DFT results

Crystal & Symmetry & System & Functional & Remark & Result & experiment \\
\hline
rhombohedral Mg$_2$P$_2$Se$_6$ & R-3 & temperature: 300 K & r²SCAN+rVV10 & - & lattice thermal conductivity 4.8 W/(m K); isotopically pure lattice thermal conductivity 4.9 W/(m K); lattice thermal conductivity in 100 nm grains 3.0 W/(m K); lattice thermal diffusivity 3.1 mm²/s; isochoric heat capacity 1.57 MJ/(m³ K); heat capacity weighted anharmonic linewidth percent of frequency 1.6 & - \\
orthorhombic La$_2$Ni$_2$Y & Cmmm & - & r2SCAN meta-GGA & - & elastic constant (C44) 10.4 GPa; elastic constant (C55) 14.6 GPa; elastic constant (C66) 25.3 GPa & - \\
hexagonal FSY & P6$_3$/mmc & - & r2SCAN meta-GGA & - & energy above hull 40 meV/atom; cohesive energy 5.96 eV/atom; density 3.92 g/cm³ & density 3.93 g/cm³ (hexagonal β, 293 K, directly measured, not X-ray, direct density measurement) \\
monoclinic Al$_2$LaSb$_4$Sr$_2$ & C2/m & - & r²SCAN+rVV10 & - & colour CIELAB (L*) 68; colour CIELAB (a*) 4; colour CIELAB (b*) -5; colour CIELAB (C*) 7 & - \\
Pd2Pt3Zn3 & Immm & - & r2SCAN meta-GGA & - & elastic constant (C44) 92.5 GPa; elastic constant (C55) 80.0 GPa; elastic constant (C66) 68.2 GPa & - \\
tetragonal CoGaLa$_2$Sn & P4/mmm & - & r2SCAN meta-GGA & - & volume 25.5 Å³/atom & - \\
monoclinic AgAlCd$_2$Se$_4$ & Cm & -3% uniaxial deformation along [100] & HSE06 hybrid DFT & - & longest distance from Cd to its first shell of neighbours 2.755 Å; mean transverse strain 1.002 % & - \\
CaSn2O4 & Imma & - & r2SCAN meta-GGA & - & energy above hull 119 meV/atom; cohesive energy 4.92 eV/atom; density 5.27 g/cm³; formation energy with spin-orbit coupling -2.060 eV/atom & - \\
Nb3Rh2Pd & P4/mmm & - & r2SCAN meta-GGA & - & bulk modulus 224 GPa & - \\
tetragonal Au$_2$EuGe$_2$ & I4/mmm & - & r2SCAN meta-GGA & - & sizes of spin moments (with spin-orbit coupling, Eu) 6.78 μB & - \\
rock-salt GaTe & - & +1.5% uniaxial deformation along [001] & r2SCAN meta-GGA & - & density 6.468 g/cm³; mean distance to the nearest neighbour 2.918 Å; shortest distance from Te to its first shell of neighbours 2.918 Å; longest distance from Te to its first shell of neighbours 2.974 Å; mean transverse strain -0.404 % & unstrained GaTe (monoclinic, C2/m): density 5.44 g/cm³ \\
In2Al6SnSb7 & Imm2 & far pair & HSE06 hybrid DFT & doubtful: it includes the strain energy of another functional's geometry & interaction energy of the pair (negative for attraction) -0.242 eV & - \\
tetragonal HfRh$_5$Y$_4$ & P4/mmm & - & r2SCAN meta-GGA & - & formation energy -0.88 eV/atom & - \\
InP(110) [F-43m] deposited on ZnSnP$_2$(110) [I-42d] & - & - & r²SCAN+rVV10 & not checked against measurements & valence offset (film less substrate) -0.07 eV; conduction offset (film less substrate) -0.31 eV & - \\
tetragonal AlNaSi & P4/nmm & - & r2SCAN meta-GGA & - & bulk modulus 44 GPa & - \\
SmVO4 & I41/amd & - & r2SCAN meta-GGA & - & volume 14.1 Å³/atom & volume 13.89 Å³/atom (diffraction) \\
tetragonal FeIr$_9$Sc$_2$ & P4/mmm & - & r2SCAN meta-GGA & - & net magnetic moment 0.00 μB/atom & - \\
hexagonal H$_{13}$LiMg$_4$Os$_2$ & P6$_3$/mmc & lithium self-interstitial & r²SCAN with HSE06 band edges & further charges may be stable & zero phonon line (hole capture at charge 0) 4.11 eV; relaxation energy (hole capture at charge 0) 0.50 eV; mean phonon energy (hole capture at charge 0) 68 meV; classical barrier to nonradiative capture (hole capture at charge 0) 6.44 eV; emission peak if radiative (hole capture at charge 0) 3.60 eV; emission width at 300 K (hole capture at charge 0) 0.47 eV & - \\
tetragonal ordered Mg$_{0.5}$Hg$_{0.5}$Se & I-42d & - & r²SCAN+rVV10 shifted to the HSE06 gap & - & refractive index at 589 nm (across c) 2.83; refractive index at 589 nm (along c) 2.79 & - \\
KB6 & Pm-3m & - & PET-OMAD-S (machine-learned potential) & - & formation energy -0.01 eV/atom & - \\
Ba2Pd2Ga & Fdd2 & - & r2SCAN meta-GGA & - & interband ε2 (3 eV) 8.6; interband ε2 (5 eV) 5.4 & - \\
Hf2WNi & P4/mmm & on the lattice of Ti2WNi & r2SCAN meta-GGA & - & calculated band gap 0.00 eV & - \\
tetragonal Al$_2$BaTe$_4$ & P4/nbm & antisite tellurium on the aluminum sublattice, 2d site at (0.75, 0.25, 0.5), at the chemical potential limit giving the lowest defect formation energy & r²SCAN+rVV10 with HSE06 band edges & - & formation energy with Fermi level at valence band top (charge +3) 1.25 eV; formation energy with Fermi level at valence band top (charge +2) 0.48 eV; formation energy with Fermi level at valence band top (charge +1) 0.54 eV; formation energy with Fermi level at valence band top (charge 0) 1.67 eV; formation energy with Fermi level at valence band top (charge -1) 3.24 eV; formation energy with Fermi level at valence band top (charge -2) 5.19 eV & - \\
tetragonal SSb$_5$Sr$_8$ & I-4 & neutral strontium self-interstitial, 28-atom cell, μ$_i$ = μ$_i$(pure element) & DFT (PBEsol) & - & formation energy 0.09 eV & - \\
monoclinic BrSbSe & P2$_1$/m & - & r²SCAN+D4 & - & formation energy -0.46 eV/atom & - \\
tetragonal CoIr$_4$Ni$_2$Pt & P-4m2 & periodic 2/2 multilayer & r2SCAN meta-GGA & - & volume 13.0 Å³/atom & - \\
hexagonal Al$_2$ILa$_2$ & P6$_3$/mmc & (10-11)-oriented surface, outermost layer La, subsurface Al & r²SCAN+rVV10 & - & surface energy 1.16 J/m2 & - \\
cubic CrMoVW & F-43m & - & r2SCAN meta-GGA & - & states at Fermi level with spin-orbit coupling 0.63 per eV per atom & - \\
Bi2Se3 & R-3c & - & HISS+SOC & - & calculated smallest direct gap 0.682 eV & Bi2Se3 (tetradymite, R-3m): band gap 0.27 eV (298 K) \\
diamond (C) & - & silicon-vacancy complex & HSE06 hybrid DFT & shallow levels aren't counted & highest stable charge 1 e; lowest stable charge -2 e & - \\
monoclinic BaIr$_4$La$_8$ & C2/m & - & HSE06 hybrid DFT & - & calculated band gap 0.00 eV & - \\
non-crystalline Ga$_7$Sb$_{20}$Se$_{15.3}$Te$_{57.7}$ & - & - & HSE06 hybrid DFT & a learned potential made the glass & calculated gap without tail states 1.302 eV & - \\